Computed values

* hexagonal WC in P-6m2: MACE-MPA-0 (machine-learned potential) atomic volume 10.2 Å³/atom [measured: volume = 10.38 Å³/atom (diffraction)]
* tetragonal CeRh2P2 in P4/nmm, No. 129: DFT (PBE) atomic volume 16.7 Å³/atom
* rocksalt CaS in Fm-3m, No. 225: MACE-MPA-0+D3(BJ) (machine-learned potential) atomic volume 22.5 Å³/atom [measured: volume = 23.03 Å³/atom (diffraction)]
* Zr7B10N2 in P-6m2: r2SCAN meta-GGA atomic volume 10.7 Å³/atom